DFT results

[r2SCAN with HSE06 band edges] KTlO2 in R-3m, N on O's site: emission FWHM at room temperature for hole capture in charge state -1 = 0.45 eV
[r2SCAN+rVV10] Ba6Au2I3Br in C2/m, No. 12: E_coh = 3.62 eV/atom, crystal density = 5.66 g/cm3, SOC-corrected formation energy = -1.384 eV/atom
[DFT-r2SCAN] VO2 (vanadium dioxide) in I4_1/amd, No. 141: V/N = 10.8 Å³/atom [measured: VO2 (P21/c): volume = 9.79 Å³/atom (diffraction)]
[r2SCAN+rVV10] I4/mmm Pt2Si(112) on P-43m Cu3NbSe4(110) (remark: this method failed a lab check: work of separation): interface separation energy = 1.11 J m-2
[r2SCAN+D3(BJ)] V4I5Br3 in Cm, No. 8 (remark: not the ground state): crystal density = 4.958 g/cm3, nearest-neighbor distance averaged over all atoms = 2.731 Å, lattice parameter a = 13.74 Å, lattice constant b = 7.968 Å, lattice constant c = 6.597 Å, conventional-cell β = 91.80 °
[r2SCAN+rVV10] C6H10N4O8S2Zn in P-1, No. 2: nitrogen 2p occupation number per atom = 3.4, occupied N 2p band center relative to the valence band maximum = -4.77 eV, hydrogen 1s occupation number per atom = 0.5, occupied H 1s band center relative to the valence band maximum = -6.85 eV, sulfur 3p occupation number per atom = 1.5, occupied S 3p band center relative to the valence band maximum = -6.86 eV
[DFT-r2SCAN] CaCrAl11 in C2/m, No. 12: elastic tensor component C46 = -6.5 GPa
[r2SCAN+rVV10] PdCrO2 delafossite: cohesion energy = 5.20 eV/atom
[DFT-r2SCAN] Co13Ir2 in P-1, No. 2: compression modulus = 215 GPa
[r2SCAN+rVV10] monolayer Sb2Te3 on VSe2: work of adhesion W_adh for rigid separation = 0.290 J m-2, sheet-to-surface distance = 3.42 Å, WF of the contact = 5.227 eV, ΔE_vac on adding the sheet = -0.366 eV
[DFT-r2SCAN] BaAlGeH in P3m1, No. 156: DOS effective mass m_d* of the conduction band = 1.8 mₑ, conduction-band effective DOS at room temperature = 5.9e+19 cm⁻³, E_CB2 − E_CB1 = 1.49 eV, m_h* = 0.69 mₑ, m_h* (DOS) = 1.4 mₑ, effective density of states in the valence band at room temperature = 4e+19 cm⁻³
[DFT-HSE06] RbNaAl2Te4 in P4/mcc, No. 124: calculated bandgap = 2.18 eV